DFT results

Calculations on CeU₃O₈ (Cmmm) with r2SCAN+U yield a magnetic moment of 0.50 μ_B/atom.
Calculations on La₈AgSn₂ (C2/m) with r²SCAN yield a Vzz(Ag) of -2.07 ×10²¹ V/m², a (Vxx − Vyy)/Vzz at the Ag site of 0.78, a Vzz(Sn) of 4.54 ×10²¹ V/m² and a (Vxx − Vyy)/Vzz at the Sn site of 0.46.
With r2SCANh, we obtain for CsYZnSe₃ (Cmcm) a calculated direct band gap of 3.23 eV. In experiments on it, the band gap is 2.29 eV ((001) face, optical).
With r²SCAN, we obtain for Ce₂NbReN₆ (P2₁/c) a ⟨q_Bader⟩(Ce) of 2.08 e, a ⟨q_Bader⟩(Nb) of 2.38 e, a ⟨q_Bader⟩(Re) of 2.27 e and a ⟨q_Bader⟩(N) of -1.47 e.
With r²SCAN, we obtain for Ca2Au3Sn (Pmm2) a calculated bandgap of 0.00 eV.
Calculations on Cs2RbAg3P2 (R-3m) with r2SCAN+rVV10 yield a mh (∥ ab) of 1.9 m_0 and a c-axis hole effective mass of 1.1 m_0.
Calculations on Ba2TiPdO6 (Fm-3m) with LDA yield a formation enthalpy of -2.64 eV/atom.
With r²SCAN, we obtain for KVTeO₆ (P3̄1c) an energy above the convex hull of 56 meV/atom, an E_coh of 4.57 eV/atom, a mass density of 3.88 g/cm3 and a formation energy per atom including spin-orbit coupling of -1.802 eV/atom.
With r2SCAN+SOC, we obtain for CaSbS2F (P4/nmm) a band gap Eg including spin-orbit coupling (r2SCAN) of 0.00 eV.
With GFN1-xTB (tight binding), we obtain for NbMoSe₄ (R3m) (at a pressure of 2 GPa) a mean density of states in a window of roughly ±0.4 eV centred on EF of 0.524 states/eV per atom.
Calculations on FeCoAl2 (P4/mmm) with r²SCAN yield a L* of 74, a redness (a*) of 4, a CIELAB yellow-blue coordinate b* of 5 and a C* value in CIELAB color space of 6.
Calculations on HgF (F4̄3m) with LDA yield a calculated bandgap of 0.00 eV.
With HSE, we obtain for RbInS₂ (I4/mcm) an electronic dielectric constant of 4.38, a RI of 2.09, a birefringence Δn of 0.271, a sub-bandgap reflectance of 0.125 and an electronic polarizability of 13.5 Å³ per formula unit.
Calculations on the (101̄0) facet of Ti₆Ga₂As (P6̄2m) (18.1 Å thin film) with r²SCAN yield an E_vac − EF of 4.10 eV.
Calculations on Ni2ScSbO6 (R3) with r2SCAN+U yield an average vibrational frequency of the nickel atoms of 224 cm-1, an average vibrational frequency of the scandium atoms of 280 cm-1, an average vibrational frequency of the antimony atoms of 241 cm-1 and an average vibrational frequency of the oxygen atoms of 459 cm-1.
With r²SCAN, we obtain for ZrV₆P₄ (P6̄m2) (remark: metallic, and in good metals electrons carry most of the heat) a ratio of bulk to shear moduli (K/G) of 2.00, a longitudinal elastic wave velocity (vl) of 7.22 km s⁻¹, a shear wave velocity of 3.95 km s⁻¹, an average sound velocity of 4.41 km s⁻¹, a Debye temperature of 549 K and a minimum lattice thermal conductivity of 1.5 W/m-K.